CeAgI4 [P2/m]
functional: r2SCAN+rVV10
cohesive energy: 3.35 eV/atom
density: 5.41 g/cm³
formation energy with spin-orbit coupling: -1.112 eV/atom

GeS2 [Pca21]
functional: r2SCAN+rVV10
volume: 23 Å³/atom
experiment: GeS2 (I-42d): volume = 22.88 Å³/atom (diffraction)

YZrSi2 [Amm2]
functional: r2SCAN
states at the Fermi level per eV per atom of its element (Y 4d): 0.49
states at the Fermi level per eV per atom of its element (Zr 4d): 0.76
states at the Fermi level per eV per atom of its element (Si 3p): 0.079

AuGeS [Pmn21], at 300 K
functional: r2SCAN
median free path (heat carriers): 19 nm
median speed (heat carriers): 1.6 km/s
median lifetime (heat carriers): 11 ps

B2 TiOs
functional: r2SCAN
formation energy: -0.8 eV/atom

parakeldyshite (Na2ZrSi2O7) [P-1]
functional: r2SCAN
mean Bader charge (Na): 0.89 e
mean Bader charge (Zr): 2.78 e
mean Bader charge (Si): 3.32 e
mean Bader charge (O): -1.60 e

CaScAl2 [P4/mmm]
functional: r2SCAN
states at the Fermi level per eV per atom of its element (Ca 3d): 0.37
states at the Fermi level per eV per atom of its element (Sc 3d): 0.75
states at the Fermi level per eV per atom of its element (Al 3p): 0.31

KRbCdFCl3 [Imm2]
functional: r2SCAN
highest zone-centre vibration of the computed cell: 398.3 cm⁻¹

GdGaO3 [Pnma], neutral Ga vacancy, Ga-rich
functional: r2SCAN
unrelaxed formation energy: 10.62 eV
change of net moment: 1 μB

Ag2PdO2 [Immm]
functional: PBE0
volume: 14 Å³/atom
experiment: volume = 13.56 Å³/atom (diffraction)

La3Sn7 [Cmmm]
functional: PBEsol + spin-orbit coupling
highest phonon energy: 20 meV

Al2TeS4 [C2/m]
functional: rev-vdW-DF2
mean electron effective mass: 0.38 m_e

K3AlF6 [Fm-3m]
functional: r2SCAN
formation energy: -3.4 eV/atom
experiment: K3AlF6 (tetragonal, I41/a): formation enthalpy = -3326.3 kJ/mol (298 K)

HgGeS [P3m1]
functional: r2SCAN+rVV10
lowest optical phonon at the zone centre (negative if imaginary): 22.28 cm⁻¹

DySCl [P2_1/c], absolute temperature 300 K
functional: r2SCAN
cubic forces at classical thermal displacements percent of harmonic: 17
four phonon percent of heat carrying phonons scattering: 10
tunnelling percent of conductivity: 7

LiH2N, neutral hydrogen vacancy (VH) in a sheet, 48-site supercell
functional: LAK
net spin moment of the cell: 1 μB

Ni5AlAs2 [Immm]
functional: r2SCAN
states at the Fermi level per eV per atom of its element (Ni 3d): 0.78
states at the Fermi level per eV per atom of its element (Al 3p): 0.22
states at the Fermi level per eV per atom of its element (As 4s): 0.063
states at the Fermi level per eV per atom of its element (As 4p): 0.45

Li5NiMn2O8 [C2/m]
functional: r2SCAN+U
energy above hull: 34 meV/atom
density: 4.17 g/cm³

M-type GdTaO4 [C2/c]
functional: r2SCAN
volume: 13 Å³/atom
experiment: GdTaO4 (P2/c): volume = 12.61 Å³/atom (diffraction)

AlInP2(112) (P-4m2) [zincblende (110)] with a ZnGeAs2(110) (I-42d) overlayer, fit 2
functional: r2SCAN+rVV10 with dielectric-dependent hybrid r2SCAN band edges
remark: not checked against measurements
valence offset (film less substrate): 0.85 eV
conduction offset (film less substrate): -0.54 eV

CsYI4 [C2/c]
functional: r2SCAN+rVV10
electrons per atom (filled shells, Cs 5p): 6.0
band centre from the valence band top (filled shells, Cs 5p): -7.39 eV
electrons per atom (filled shells, Y 4d): 1.8
electrons per atom (filled shells, I 5p): 5.4
band centre from the valence band top (filled shells, I 5p): -1.18 eV

CsRa3TaO6 [R-3c]
functional: r2SCAN
shear modulus: 26 GPa
Young's modulus: 66 GPa

a-Al2O3–Be3W interface
functional: r2SCAN
remark: a learned potential made the glass; this method failed a lab check: effective work function on HfO₂
effective work function: 3.850 eV

sodium pentasulfide [Pnma]
functional: r2SCAN
bulk modulus: 20 GPa